Simulation summary

Within PBEsol, C15 ZrZn2 (Fd-3m) (-2% uniaxial strain along [001]) is found to have an electron-phonon resistivity at 300 K of 70.2 micro-ohm cm.
In the lab, HfC (Fm-3m) shows a resistivity of 37 μΩ cm (295 K, handbook value). Within r²SCAN, B1 HfC is found to have an electron-phonon resistivity at 300 K of 13.1 micro-ohm cm.
Experimentally, ZrB2 (P6/mmm) has a resistivity of 9.2 μΩ cm (hexagonal). Within r²SCAN, AlB2-type ZrB2 is found to have an electron-phonon resistivity at 300 K of 5.1 micro-ohm cm.
Zr2Be3Si (Pmmn) was studied in r²SCAN, where its electron-phonon resistivity at 300 K equals 24.3 micro-ohm cm.